{"compound": "ThOSe", "space_group": "P4/nmm", "system": "on the r2SCAN structure", "method": "an optimally tuned hybrid with spin-orbit coupling", "calculated band gap [eV]": 1.69, "measured": "band gap = 1.65 eV (single crystal, single-crystal optical absorption)"}
{"compound": "In2Te5", "space_group": "C2/m", "method": "HSE", "calculated band gap [eV]": 1.10}